DFT results

- YUO4 (P4/mmm): r2SCAN meta-GGA volume 13 Å3/atom
- monoclinic BaO6 (C2/c): r2SCAN meta-GGA volume 16 Å3/atom
- In (I4/mmm): PET-OMat-S (machine-learned potential) volume 28 Å3/atom [expt.: volume 25.49 Å³/atom (diffraction)]
- Y4B5F4 (Amm2): r2SCAN meta-GGA volume 13 Å3/atom
- LaPb3 (Pm-3m), at 2 GPa: DFT (PBEsol) volume 28 Å3/atom [expt.: LaPb3 (Pm-3m) at ambient pressure: volume 30.16 Å³/atom (diffraction)]
- CaNi2Si2 (I4/mmm): DFT-LDA volume 15 Å3/atom
- cubic AgMo3 (Pm-3m): EAM (force field) volume 18 Å3/atom
- monoclinic F8Li6Mn3O2 (Pm): r2SCAN+U volume 10 Å3/atom
- orthorhombic InIrSc (Pnma), NM calculation: r2SCAN meta-GGA volume 19 Å3/atom
- orthorhombic GeSiZr (Cmcm): DFT (PBEsol) volume 17 Å3/atom
- tetragonal Ge2Pd2Sr (I4/mmm): DFT (PBEsol) volume 19 Å3/atom
- cubic Li2MgSn (F-43m): r2SCAN+rVV10 volume 19 Å3/atom